DFT results

SrAg2F8 in #82 by r2SCAN -> second-order elastic constant C16 -4.6 GPa
PdGeS4 in P2/m, at 2 GPa by rVV10 (remark: without LO-TO splitting) -> highest optical phonon frequency at Γ 335 cm⁻¹
C4H9N7 in #11 by r2SCAN+rVV10 -> volume per atom 9 Å^3/atom; vs lab value: volume = 9.42 Å³/atom (273 K, diffraction)
RuTa2O7F in #65, temp. 600 K by r2SCAN -> phonon thermal conductivity (κph) 7.0 W m⁻¹ K⁻¹, phonon thermal conductivity of the isotopically pure crystal 7.0 W m⁻¹ K⁻¹, lattice thermal conductivity at a grain size of 100 nm 5.7 W m⁻¹ K⁻¹, phononic thermal diffusivity 2.2 mm²/s, CV 3.24 MJ/(m³ K), anharmonic phonon line width in % of frequency (heat-capacity-weighted average) 4.9
La2Ru in #136 by r2SCAN -> volume per atom 32 Å^3/atom
B8O in #8 by r2SCAN (remark: signs depend on the cell's orientation) -> d33 (SHG) -7.00 pm/V, d32 (SHG) 5.95 pm/V, d12 (SHG) -2.66 pm/V, d13 (SHG) 2.23 pm/V, d11 (SHG) 1.06 pm/V, d31 (SHG) 0.01 pm/V
KAgCo2Cl6 in C2/c by r2SCAN+U+rVV10 -> hole effective mass at 14° from the a* axis 4.7 m_0, hole eff. mass (b direction) 7.8 m_0, hole effective mass at 14° from the c axis 8.2 m_0
AgMn(SO4)2 in #12 by r2SCAN+U -> energy above the ground-state hull 0.0 meV/atom, mass per unit volume 3.92 g/cm³
Fr2Na3ICl4 in #8 by HSE06 -> volume per atom 35 Å^3/atom
HgBeO2 in #92 by r2SCAN+rVV10 -> magnetization M 0.0 μ_B/atom
LaMgNiSi2 in #119 by r2SCAN -> mean atoms-in-molecules (AIM) basin volume for La 21.6 Å³, mean atoms-in-molecules (AIM) basin volume for Mg 5.6 Å³, mean atoms-in-molecules (AIM) basin volume for Ni 17.4 Å³, mean atoms-in-molecules (AIM) basin volume for Si 23.7 Å³
ErSeI in #59, temp. 600 K by r2SCAN+rVV10 -> median free path ℓ of the phonons that carry heat 6.6 nm, κ-weighted median phonon speed 1.5 km s⁻¹, median phonon scattering time for heat-carrying modes 4.5 ps
C20H30Cl2O2P2Pt in #2 by r2SCAN+rVV10 -> E_f -0.2 eV atom⁻¹
Ni2AuIn in P4/mmm by PBEsol (remark: doubtful: the average over energy may be far from the value at the Fermi level itself, and can even change the other way) -> DOS within ~0.2 eV of EF 0.320 states/eV per atom
BP(110) on a Si(110) substrate, coincidence cell 2 by r2SCAN+rVV10 -> work of interfacial separation 2.38 J m⁻², smallest cross-interface atomic separation 2.03 Å, interfacial dipole energy 0.320 eV
Bi4V2O11 in #8, interstitial H (H_i) by r2SCAN with HSE06 band edges (remark: further charges may be stable; The perfect crystal gains by a distortion that a defect or a carrier set off in another calculation, so it is probably unstable at 0 K, and these numbers are for the undistorted form) -> 0–0 transition energy for hole capture starting from charge state 0 2.79 eV, relaxation energy for hole capture in charge state 0 0.96 eV, average phonon energy for hole capture in charge state 0 64 meV, classical energy barrier for hole capture by multiphonon emission at charge 0 0.88 eV, emission peak energy for radiative hole capture in charge state 0 1.83 eV, PL FWHM (300 K, hole capture, initial charge 0) 0.63 eV
pyrite-type MgSe2, p-type conduction by r2SCAN+SOC -> max. power factor/τ (T = 300 K) 22 ×10¹⁰ W/(m K² s), max. power factor/τ (T = 600 K) 46 ×10¹⁰ W/(m K² s), max. power factor/τ (T = 900 K) 63 ×10¹⁰ W/(m K² s)
La5RuAg4 in #123 by r2SCAN -> plasma frequency ωp 3.50 eV, Fermi-surface rms average of vF 3.98 ×10⁵ m/s, λ × ρ0 17.1 ×10⁻¹⁶ Ω m², minimum plasma energy ħω_p 2.72 eV, ħω_p (max) 3.83 eV, ρλ along the most favorable axis 14.3 ×10⁻¹⁶ Ω m²
La3Pd2Ge4 in #12 by r2SCAN -> unscreened free-electron (Drude) plasma energy 2.62 eV, lowest principal unscreened plasma frequency 1.97 eV, lowest plasmon energy 13.00 eV, solar absorptance at zero transmittance 51 %, VLT (10 nm film) 33 %, spectral width of the hyperbolic regime 0.00 eV
W3Mn in #225 by r2SCAN+rVV10 -> volume per atom 15 Å^3/atom
Pt2Ga2O7 in Fd-3m by r2SCAN -> shear modulus μ 102 GPa, modulus of elasticity 265 GPa, transverse contraction ratio 0.30, mass per unit volume 9.44 g/cm³, incompressibility K 225 GPa, A^U 0.86
NiRuAl2 in Fm-3m by r2SCAN -> unscreened free-electron (Drude) plasma energy 4.84 eV, lowest plasmon energy 20.20 eV, quasi-static Q_LSPR (−ε1/ε2) at 633 nm 0.02, solar absorptance at zero transmittance 45 %, VLT (10 nm film) 31 %, average interband contribution to Im(ε) in the 800–2500 nm range 27
ilmenite-type NiMnO3, temp. 300 K by r2SCAN+U -> frequency at 50% cumulative lattice thermal conductivity 91 cm⁻¹, frequency at 90% cumulative lattice thermal conductivity 190 cm⁻¹
Ra5HO4 in #12 by r2SCAN -> mean Bader charge on radium atoms 1.37 e, mean Bader charge on oxygen atoms -1.53 e, mean Bader charge on hydrogen atoms -0.77 e
Ta2GaC in #166 by PET-MAD-S 1.6 (machine-learned potential) -> volume per atom 14 Å^3/atom
LaRu3B2 in #191 by r2SCAN -> electron–phonon coupling constant λ 0.68, share of the total EPC constant due to the three lowest-frequency phonon branches 43 %, superconducting critical temperature Tc 3.4 K, superconducting Tc from anisotropic theory 4.3 K, critical temperature Tc estimated with McMillan's equation 4.0 K, Allen–Dynes Tc 4.2 K
CuScHfSe4 in #74, Hf-on-Sc antisite defect (Hf_Sc) by HSE06 (remark: further charges may be stable) -> trap level Et − Ev (+1/0) 0.59 eV, trap depth Ec − Et (+1/0) 0.00 eV
Ca5Si3 on Si(111), with segregated In by r2SCAN with HSE06 band edges (remark: this method failed its lab check) -> electron injection barrier 0.68 eV, hole injection barrier 0.44 eV
La2SnSb in #63 by r2SCAN+rVV10 -> second-order elastic constant C11 98.8 GPa, second-order elastic constant C12 27.8 GPa, second-order elastic constant C13 60.9 GPa, second-order elastic constant C22 114 GPa, second-order elastic constant C23 18.6 GPa, second-order elastic constant C33 94.3 GPa
CaPtO3 in #62 by r2SCAN -> theoretical VBM–CBM gap 1.0 eV
Ba2Sn3Ge2 in C2/m by r2SCAN -> density of states at the Fermi energy including spin-orbit interaction 0.30 per eV per atom
NaInSn2Br8 in #10 by r2SCAN+rVV10 -> Vzz(Na) 0.67 ×10²¹ V/m², electric field gradient asymmetry η at the sodium nucleus 0.52, Na quadrupolar coupling constant CQ (absolute value) 1.68 MHz, highest NQR transition frequency for Na 0.876 MHz, Vzz(In) -1.81 ×10²¹ V/m², electric field gradient asymmetry η at the indium nucleus 0.78